Compound & Symmetry & Case & lab value & Theory & Computed band gap [eV] \\
\hline
Pd3Pt2Ga2 & C2/m & - & - & r2SCAN & 0.0 \\
Bi$_4$Al$_2$CaBa & Imma & - & - & HSE06 & 0.0 \\
RbHS & I4mm & in the unit cell of CsHS & - & PBE0 & 4.4 \\
AuSn & P6/mmm & 4/4 superlattice & AuSn (B8_1, P63/mmc): band gap = 0 eV (a metal, no gap) & r2SCAN & 0.0 \\
Ag5SbS6 & C2/m & - & - & HSE06 & 0.0 \\
Hf$_7$Sr$_2$O$_{16}$ & R$\bar{3}$ & - & - & GW (G₀W₀@r2SCAN) & 6.7 \\
WTaS$_3$Se & Cm & 2D sheet, 2-layer & - & HSE06+D3(BJ) & 0.0 \\
Mg2CoIn3 & P63/mmc & - & - & r2SCAN & 0.0 \\
Ag2CuGaSe4 & I-4 & - & - & r2SCAN & 0.0 \\
Nb$_3$MnCa$_4$N$_8$ & R$\bar{3}$m & - & - & HSE06 & 0.0 \\
Sn$_2$NiBaGe & I4mm & - & - & HSE06 & 0.0 \\
TlYTeS & C2/m & - & - & r2SCAN & 1.7 \\
Hf$_2$ThSe$_6$ & P$\bar{3}$1m & - & - & G0W0 with spin-orbit coupling & 2.0 \\
Cs$_2$OHAt & P2$_1$/m & - & - & r2SCAN+rVV10 & 3.4 \\
MnBiCsSe$_3$ & Cmcm & - & - & r2SCAN+rVV10 & 1.2 \\
SnPdSe$_4$ & C2/m & input structure in space group C2/m & - & PBE0 & 0.9 \\
InSb & P4$_2$/mnm & - & InSb (F-43m): band gap = 0.17 eV (298 K, direct) & r2SCAN+rVV10 & 0.2 \\
ordered Bi$_2$Te$_{1.5}$S$_{1.5}$ & Pmn2$_1$ & - & Bi2Te1.5S1.5 (alloy, R-3m): band gap = 0.2 eV (ARPES at 10-80 K) & r2SCANh & 1.3 \\
La2S3 & P21/m & - & La2S3 (phase not stated): band gap = 2.8 eV & PBEsol & 0.9 \\
Cu3AsSeS3 & R3m & - & - & HSE06 & 0.0 \\
C$_{22}$H$_{28}$F$_2$O$_9$ & C2 & - & - & HSE06 & 5.0 \\
SnBa$_2$F$_8$ & C2/m & - & - & HSE06 & 6.7 \\
YAg$_2$CsBr$_6$ & R3 & - & - & HSE06 & 3.2 \\
Al$_3$PAs$_2$ & P3m1 & - & - & r2SCAN & 1.7 \\
W$_2$ZrSi$_6$ & C222 & - & - & r2SCAN+rVV10 & 0.0 \\
Heusler Co$_2$MnSi & Fm$\bar{3}$m & - & band gap = 0 eV (full-Heusler, metallic, no gap) & WC & 0.0 \\
2H-WSe$_2$ & P6$_3$/mmc & ε_[11$\bar{2}$0] = +1.5%, uniaxial & unstrained WSe2 (P63/mmc): band gap = 1.35 eV (295 K, optical absorption and photoresponse) & LDA & 0.9 \\
Ca$_3$Tl$_4$O$_9$ & C2/m & - & - & HSE06 & 1.7 \\
Sn$_2$In$_3$Au$_3$(110) surface & Pmm2 & thickness t = 7.1 Å & - & HSE06 & 0.0 \\
Bi2Sb2STe5 & R3m & - & - & HISS & 0.8 \\
valentinite (Sb$_2$O$_3$) & - & - & optical gap = 3.3 eV (orthorhombic) & HSE06 & 3.2 \\
ZnMnTi(PO4)3 & Cc & - & - & r2SCAN+U & 1.2 \\